We ran r2SCAN-L on BaNi4O8 (space group R-3m) (remark: doubtful: it includes the strain energy of another functional's geometry) and found that its ΔE_f is -1.35 eV/atom.
We ran r2SCAN on CeCo2Al8 (space group Pbam) and found that its ΔE_f is -0.45 eV/atom.
We ran r2SCAN on Sr₂PdAlO₆ (space group R3̄m) and found that its average Sr Bader charge is 1.66 e, its average Pd Bader charge is 1.54 e, its average Al Bader charge is 2.59 e and its average O Bader charge is -1.24 e.
When Cd2ZnSe2Te (space group P3m1) is calculated with PBEsol, the ΔE_f is -0.51 eV/atom.
When Be_B in Li₂AlBS₄ (space group I4̄) (1 in 8) is calculated with r2SCAN+D3(BJ), the substitution energy E_sub is 0.38 eV.
When RbLiSO₄ (lithium rubidium sulfate) (space group P2₁/c) is calculated with r2SCAN, the electron polaron coupling constant α is 4.60, the polaron binding energy E_pol (electron) is 180 meV, the electron polaron effective mass is 1.8 m₀, the hole polaron coupling constant (Froehlich alpha) is 20.1 and the ⟨ħω_LO⟩ is 37 meV.
When HfTa2 (space group P6/mmm) is calculated with vdW-DF3-opt2, the average volume per atom is 19.3 Å³ per atom.
When AuCu₂Hg (space group I4̄m2) is calculated with PBEsol (remark: without LO-TO splitting), the maximum zone-center phonon frequency (no LO-TO splitting) is 163 1/cm.
When CrSbTe₄ (space group C2/m) is calculated with r2SCAN+rVV10, the single-crystal elastic constant C44 is 26.2 GPa, the single-crystal elastic constant C55 is 21.1 GPa, the single-crystal elastic constant C66 is 6.1 GPa, the single-crystal elastic constant C15 is -17.0 GPa, the single-crystal elastic constant C25 is 5.6 GPa and the single-crystal elastic constant C35 is -14.6 GPa.
When indium vanadate-V (+2.4% biaxial strain in the (001) plane) is calculated with r2SCAN, the average volume per atom is 11.3 Å³ per atom. Experiment gives unstrained InVO4 (Cmcm) a volume of 13.53 Å³/atom (diffraction).
We ran r2SCAN on hole self-trapping in Na₄MgTeO₆ (space group C2) and found that its trapping energy is 1.04 eV, its level position above the VBM is 2.62 eV and its energy cost of the lattice distortion is 1.58 eV.
We ran r2SCAN on Nb₂RhGa (space group Pmmm) and found that its interband ε_2 at 3 eV is 19 and its interband ε_2 at 5 eV is 11.
We ran r2SCAN on BaZnGe (space group P6̄m2) and found that its electronic DOS at the Fermi energy is 0.24 per eV per atom.
We ran r2SCAN on ZrNiRhSi₂ (space group I4̄m2) and found that its ΔE_f is -0.92 eV/atom.
We ran PBE0 on Ta_Hf–V_O in HfZrO₄ (HZO) (space group Pc) (an ordered alloy) (remark: some electrons of Ta_Hf–v_O(-5) may be the host's own; Ta_Hf–v_O(-5) may not be converged; some electrons of Ta_Hf(-3) may be the host's own) and found that its complex binding energy (positive if bound) for (Ta_Hf–V_O)⁻⁵ formed from Ta_Hf⁻³ + V_O⁻² is 0.57 eV.
When γ-TiCu (space group P4/nmm) is calculated with r2SCAN, the ρ_calc is 6.56 g/cc, the decomposition energy ΔE_d (compound minus competing phases) is -10 meV/atom, the E_coh per atom is 4.42 eV/atom and the total density of states (TDOS) at E_F is 0.58 per eV per atom. As measured, TiCu (amorphous) has a density of 6.25 g/cm³.
We ran r2SCAN on BaCaGa₄ (space group Imm2) and found that its interband ε_2 at 3 eV is 21 and its interband ε_2 at 5 eV is 4.7.
When FeIr5 (space group Amm2) is calculated with r2SCAN, the magnetisation μ_0M is 0.43 T and the spin polarization at the Fermi level is 10 %.
We ran r2SCAN on WNi₂Rh (space group Pnma) and found that its unscreened Drude plasma energy is 3.26 eV, its minimum Drude plasma frequency over polarization directions is 2.54 eV, its lowest-energy plasmon is 14.87 eV, its solar absorptance of an opaque sample is 38 %, its daylight transmittance of a 10 nm film is 10 % and its hyperbolic bandwidth is 0.00 eV.
We ran r2SCAN on a random alloy of IrAs1.5Sb1.5 (space group Im-3) and found that its mixing energy per atom (ΔE_mix) is 62.3 meV/atom, its regular-solution interaction parameter is 0.332 eV per shared site, its ρ_calc is 9.06 g/cc and its relative volume deviation from Vegard's law is 0.6 %.
We ran r2SCAN on ternary skutterudite Rh₂Ge₃Se₃ (space group R3̄) and found that its effective mass of electrons is 1.20 m₀.
When CsLiSnO₃ (space group P2₁/m) is calculated with r2SCAN, the E_hull is 48 meV/atom, the E_coh per atom is 4.20 eV/atom, the ρ_calc is 5.38 g/cc and the formation energy with SOC is -1.855 eV/atom.
We ran r2SCAN on Ce₂Pt₂In (space group P4/mbm) and found that its electronic DOS at the Fermi energy is 1.26 per eV per atom.
When Rh2ZrAl (space group Fm-3m) is calculated with r2SCAN, the spectral reflectance R(λ) at 450 nm is 43 %, the spectral reflectance R(λ) at 550 nm is 32 %, the spectral reflectance R(λ) at 633 nm is 46 % and the spectral reflectance R(λ) at 650 nm is 47 %.
We ran r2SCAN+rVV10 on LaGdO₂Br₂ (space group P4mm) and found that its average Bader volume of La is 18.9 Å^3, its average Bader volume of Gd is 15.9 Å^3, its average Bader volume of O is 12.6 Å^3 and its average Bader volume of Br is 31.8 Å^3.
We ran r2SCAN+rVV10 on Sn₆AsTe₃S₂ (space group C2/m) and found that its ħω_p is 3.61 eV, its square root of the mean-square Fermi velocity is 6.78 ×10⁵ m/s, its resistivity–mean free path product (ρλ) is 27.4 ×10⁻¹⁶ Ω m², its minimum plasma frequency is 3.44 eV, its ħω_p (max) is 3.78 eV and its ρ × λ (best axis) is 25.1 ×10⁻¹⁶ Ω m².
We ran r2SCAN on LiInRh₄O₈ (space group F4̄3m) and found that its average Li Bader charge is 0.91 e, its average In Bader charge is 1.87 e, its average Rh Bader charge is 1.36 e and its average O Bader charge is -1.02 e.
We ran HSE06 + spin-orbit coupling on holes in SrPS4 (space group P-1) and found that its 300 K Seebeck coefficient when doped to 1e+18 carriers per cubic centimeter is 485 μV/K, its 300 K Seebeck coefficient when doped to 1e+19 carriers per cubic centimeter is 291 μV/K, its 300 K Seebeck coefficient when doped to 1e+20 carriers per cubic centimeter is 125 μV/K and its 300 K Seebeck coefficient when doped to 1e+21 carriers per cubic centimeter is 34 μV/K.
When LiAm(CO₃)₂ (space group C2/c) is calculated with HSE06, the calculated direct gap E_g^dir is 3.39 eV.
We ran r2SCAN on VRu3Ir (space group P21/m) and found that its average V Bader charge is 1.11 e, its average Ru Bader charge is -0.16 e and its average Ir Bader charge is -0.64 e.
We ran r2SCAN+rVV10 on Cu(BF4)2 (space group C2/m) and found that its Pugh's ratio B/G is 1.90, its longitudinal elastic wave velocity (v_l) is 3.14 km s⁻¹, its transverse speed of sound is 1.75 km s⁻¹, its v_m is 1.95 km s⁻¹, its Debye temperature (Θ_D) is 257 K and its κ_L,min is 0.73 W/(m K).
We ran r2SCAN+rVV10 on Mo₃Se₂S₄ (space group P3m1) and found that its average Mo Bader charge is 1.23 e, its average Se Bader charge is -0.51 e and its average S Bader charge is -0.67 e.